Computed values

formula, space group, case, theory, remark, result, experimental value
NaNi2P3O10, P21/m, -, r2SCAN+U, -, ΘCW -1.3 K, -
triclinic Gd2Ge2O7, P-1, -, r2SCAN meta-GGA, -, cell volume per atom 13.2 Å³ per atom, Gd2Ge2O7 (P1): volume = 13.02 Å³/atom (diffraction)
rhombohedral Ni3In2Sn3, R-3m, -, DFT-LDA, -, DOS within ~0.2 eV of EF 0.493 states/eV per atom, -
orthorhombic Ca2ZnN, Cmcm, -, r2SCAN meta-GGA, -, mass density 3.25 g/cc; energy above the convex hull of competing phases 62 meV/atom; E_coh 3.27 eV per atom; DOS(EF) 0.35 per eV per atom, -
BeB2O4, Pc, "element: Be, temperature: 1200, vacancies: 2", "PET-MAD, by classical dynamics", an upper limit, "log10 of the Be tracer diffusion coefficient (or its upper bound) at 1200 K with 2% Be vacancies, from MD with a universal interatomic potential -7.37 cm²/s", -
1L-HfSe2 supported on Sc(0001), -, -, r2SCAN+rVV10, the sheet didn't stay whole, unrelaxed work of adhesion 2.10 J m-2; vertical distance between the monolayer and the surface 2.17 Å; work function Φ of the contact 3.68 eV; ΔE_vac on adding the sheet 1.09 eV, -
tetragonal Fr2HF, I4_1/amd, -, r2SCAN+rVV10, -, electric field gradient Vzz at F -0.35 ×10²¹ V/m²; asymmetry parameter η of the F EFG tensor 0.00, -
monoclinic Zr8Fe2Ni, C2/m, -, r2SCAN meta-GGA, -, number of electrons per f.u. not assigned to any atom 0.04, -
trigonal ordered K0.125Li0.875O, P-3m1, -, r2SCAN meta-GGA, -, ΔEf -1.46 eV per atom, -
monoclinic C10H14O2, P2_1/c, -, r2SCAN+rVV10, -, electric field gradient Vzz at O 17.4 ×10²¹ V/m²; asymmetry parameter η of the O EFG tensor 0.74; magnitude of CQ(O) 10.8 MHz; maximum oxygen nuclear quadrupole resonance (NQR) frequency 2.98 MHz, -
tetragonal LaPt2InSi, P4/nmm, -, r2SCAN meta-GGA, -, incompressibility 129 GPa, -
triclinic Cr2Ti4O11, P-1, -, r2SCAN+U, -, average Cr Bader charge 1.88 e; average Ti Bader charge 2.41 e; average O Bader charge -1.22 e, -
non-crystalline Si0.74Al0.26O1.654N0.144, -, -, r2SCAN+rVV10, a learned potential made the glass, harmonic cV at 500 K 0.979 J g⁻¹ K⁻¹; harmonic cV at 600 K 1.04 J g⁻¹ K⁻¹, -
cubic LiSr2(CN2)Br3, Fd-3m, Va_N, r2SCAN with HSE06 band edges, -, transition level ε(+/0) measured from the VBM 4.23 eV; transition level ε(+/0) measured down from the CBM 1.00 eV; transition level ε(0/-) measured from the VBM 4.58 eV; transition level ε(0/-) measured down from the CBM 0.65 eV; transition level ε(-/2-) measured from the VBM 5.06 eV; transition level ε(-/2-) measured down from the CBM 0.16 eV, -
trigonal PdAuSn2, P-3m1, -, r2SCAN meta-GGA, -, incompressibility 103 GPa, -
rhombohedral SrB2PtO6, R-3, "-3.6% biaxial strain in (0001), no Poisson relaxation", HSE06+BSE, -, lowest optically allowed excitonic transition energy 3.981 eV, -
hexagonal Y3Mg3ZnAl2, P-62m, -, r2SCAN meta-GGA, -, magnitude of CQ(Al) 4.84 MHz; maximum aluminum nuclear quadrupole resonance (NQR) frequency 1.45 MHz, -
rhombohedral CdCN2, R-3m, "Pb_Cd, 1 out of 13", r2SCAN meta-GGA, -, substitution energy 0.59 eV, -
L12 HfPt3, Pm-3m, -0.75% (001) biaxial strain, r2SCAN meta-GGA, -, lowest Γ-point phonon frequency excluding acoustic modes (imaginary reported as negative) 112.1 1/cm, -
Ti2ON2, P1, -, r2SCAN shifted to the HSE06 gap, -, refractive index at 589 nm at 17° to the c axis 3.28; RI at 589 nm (vibration direction 11° from a) 3.30; refractive index at 589 nm for light polarized at 50° to b 3.31, -
hexagonal Sr3(BO3)P, P6_3/mmc, "(0001) surface plane, top layer a half-occupied layer of P, then Sr", r2SCAN meta-GGA, -, "P surface-atom displacement along the outward normal, referenced to the slab center -0.29 Å", -
SrAu2Ga2, Fddd, on the lattice of SrRh2Ga2, HSEsol, -, DOS within ~0.2 eV of EF 0.385 states/eV per atom, -
Ca3Mn2WO9, P21/c, -, "Meep, on r2SCAN+U with the gap of HSE06", -, wire-grid PER at 365 nm 4.5 dB; TM transmittance of the wire-grid polarizer at 365 nm 81 %, -
rhombohedral La5Y3Se8, R-3m, -, r2SCAN+rVV10, -, real part of the dielectric function at 633 nm -2.6; dielectric loss factor ε″ at 633 nm wavelength 2.9, -